First-principles data

crystal & symmetry & theory & result & experiment \\
\hline
Ge3 O8 Si1 & P2/m, no. 10 & PET-OMAD-S (machine-learned potential) & lowest optical phonon frequency at Γ (imaginary shown as negative) 147.4 1/cm; directionally averaged linear coefficient of thermal expansion (CTE) at 300 K 5.630 ×10⁻⁶ K⁻¹; average Grüneisen parameter at 300 K 1.273; heat capacity at 300 K under constant pressure 201.4 J/(mol K); entropy at 298.15 K 158.0 J/(mol K) & - \\
potassium telluride (K$_{2}$Te$_{5}$) & C2/m, no. 12 & DFT-PBEsol & lowest optical phonon frequency at Γ (imaginary shown as negative) 41.90 1/cm; directionally averaged linear coefficient of thermal expansion (CTE) at 300 K 25.71 ×10⁻⁶ K⁻¹; average Grüneisen parameter at 300 K 1.341; heat capacity at 300 K under constant pressure 177.31 J/(mol K); entropy at 298.15 K 354.13 J/(mol K) & - \\
C1 Ge3 & R3m, no. 160 & DFT-PBEsol & lowest optical phonon frequency at Γ (imaginary shown as negative) 80.44 1/cm; directionally averaged linear coefficient of thermal expansion (CTE) at 300 K 5.958 ×10⁻⁶ K⁻¹; basal-plane linear expansion coefficient α$_{⊥}$ at 300 K 3.935 ×10⁻⁶ K⁻¹; CTE ∥ c at 300 K 10.01 ×10⁻⁶ K⁻¹; average Grüneisen parameter at 300 K 0.768; heat capacity at 300 K under constant pressure 85.60 J/(mol K) & - \\
Ag1 Al1 O4 Si1 & I$\bar{4}$, no. 82 & DFT-r2SCAN & lowest optical phonon frequency at Γ (imaginary shown as negative) 74.90 1/cm; directionally averaged linear coefficient of thermal expansion (CTE) at 300 K 6.768 ×10⁻⁶ K⁻¹; average Grüneisen parameter at 300 K 0.797; heat capacity at 300 K under constant pressure 118.51 J/(mol K); entropy at 298.15 K 134.33 J/(mol K) & - \\
magnesite (MgCO3) & R-3c & DFT-r2SCAN & lowest optical phonon frequency at Γ (imaginary shown as negative) 222.9 1/cm; directionally averaged linear coefficient of thermal expansion (CTE) at 300 K 10.18 ×10⁻⁶ K⁻¹; average Grüneisen parameter at 300 K 1.329; heat capacity at 300 K under constant pressure 75.10 J/(mol K); entropy at 298.15 K 62.60 J/(mol K) & linear thermal expansion coefficient 11 10⁻⁶/K (calcite type, mean, one-third of volume expansion), Grüneisen parameter 1.4 (magnesite, macroscopic thermodynamic value), heat capacity 75.5 J/(mol K) (298.15 K, evaluated table of thermochemical data), standard entropy 65.21 J/(mol K) (magnesite, 298 K) \\
strontium silver oxide (SrAgO$_{2}$) & P4/mmm, no. 123 & DFT-r2SCAN & lowest optical phonon frequency at Γ (imaginary shown as negative) 98.84 1/cm; directionally averaged linear coefficient of thermal expansion (CTE) at 300 K 15.18 ×10⁻⁶ K⁻¹; basal-plane linear expansion coefficient α$_{⊥}$ at 300 K 9.107 ×10⁻⁶ K⁻¹; CTE ∥ c at 300 K 27.32 ×10⁻⁶ K⁻¹; average Grüneisen parameter at 300 K 1.758; heat capacity at 300 K under constant pressure 91.36 J/(mol K) & - \\
intermetallic ZrPd$_{2}$Cd & Fm$\bar{3}$m, no. 225 & DFT-r2SCAN & lowest optical phonon frequency at Γ (imaginary shown as negative) 98.38 1/cm; directionally averaged linear coefficient of thermal expansion (CTE) at 300 K 12.45 ×10⁻⁶ K⁻¹; average Grüneisen parameter at 300 K 2.369; heat capacity at 300 K under constant pressure 101.20 J/(mol K); entropy at 298.15 K 167.60 J/(mol K) & - \\
intermetallic VMo & Fd$\bar{3}$m, no. 227 & PET-OMAD-S (machine-learned potential) & lowest optical phonon frequency at Γ (imaginary shown as negative) 227.5 1/cm; directionally averaged linear coefficient of thermal expansion (CTE) at 300 K 6.118 ×10⁻⁶ K⁻¹; average Grüneisen parameter at 300 K 1.472; heat capacity at 300 K under constant pressure 46.00 J/(mol K); entropy at 298.15 K 53.48 J/(mol K) & - \\
C2 Si1 Ta1 & P6$_{3}$mc, no. 186 & DFT-PBEsol & lowest optical phonon frequency at Γ (imaginary shown as negative) 64.18 1/cm; directionally averaged linear coefficient of thermal expansion (CTE) at 300 K 2.193 ×10⁻⁶ K⁻¹; average Grüneisen parameter at 300 K 0.582; heat capacity at 300 K under constant pressure 69.12 J/(mol K); entropy at 298.15 K 68.72 J/(mol K) & - \\
Al1 Cd1 Sb1 Te1 & R3m, no. 160 & DFT-r2SCAN & lowest optical phonon frequency at Γ (imaginary shown as negative) 39.37 1/cm; directionally averaged linear coefficient of thermal expansion (CTE) at 300 K 5.932 ×10⁻⁶ K⁻¹; basal-plane linear expansion coefficient α$_{⊥}$ at 300 K 5.494 ×10⁻⁶ K⁻¹; CTE ∥ c at 300 K 6.808 ×10⁻⁶ K⁻¹; average Grüneisen parameter at 300 K 0.691; heat capacity at 300 K under constant pressure 94.72 J/(mol K) & - \\
zirconium platinum silicide (ZrPtSi) & Pnma, no. 62 & PET-OMAD-S (machine-learned potential) & lowest optical phonon frequency at Γ (imaginary shown as negative) 83.04 1/cm; directionally averaged linear coefficient of thermal expansion (CTE) at 300 K 8.606 ×10⁻⁶ K⁻¹; average Grüneisen parameter at 300 K 1.964; heat capacity at 300 K under constant pressure 68.94 J/(mol K); entropy at 298.15 K 89.40 J/(mol K) & - \\
B2 Ca1 Ge1 O6 & R$\bar{3}$, no. 148 & DFT-r2SCAN & lowest optical phonon frequency at Γ (imaginary shown as negative) 189.7 1/cm; directionally averaged linear coefficient of thermal expansion (CTE) at 300 K 5.499 ×10⁻⁶ K⁻¹; average Grüneisen parameter at 300 K 0.878; heat capacity at 300 K under constant pressure 153.1 J/(mol K); entropy at 298.15 K 130.8 J/(mol K) & - \\